DFT results

Task: estimate the r²SCAN+rVV10 result for VMoS4 (P-6m2).
Answer: formation energy per atom -1.0 eV per atom

Experimentally, MnTe (P63/mmc) has an ordered moment of 4.35 μB (single crystal, for Mn, single-crystal neutron diffraction at 90 K).
Task: estimate the r²SCAN+rVV10 result for rocksalt MnTe (Fm-3m).
Answer: largest atomic magnetic moment 4.38 μB, magnetic polarization J 0.00 T and energy change from FM to the most stable non-FM ordering -85 meV per magnetic atom

Q: What does DFT (LDA) give for tetragonal GaB2N2P (I-4m2) (+2.4% (001) biaxial strain)?
A: The direction-averaged hole mass m_h (harmonic mean) is 0.350 m0, the strain energy is 13.22 meV atom⁻¹ and the average of the two in-plane principal stresses (tension taken as positive) is 9.207 GPa.

Q: What does DFT-PBEsol give for ScAlN2 (P-4m2) (-1% biaxial strain in the (001) plane)?
A: The transverse wave speed c_T in a polycrystalline solid is 4.030 km s⁻¹ and the θ_D^el is 586.8 K.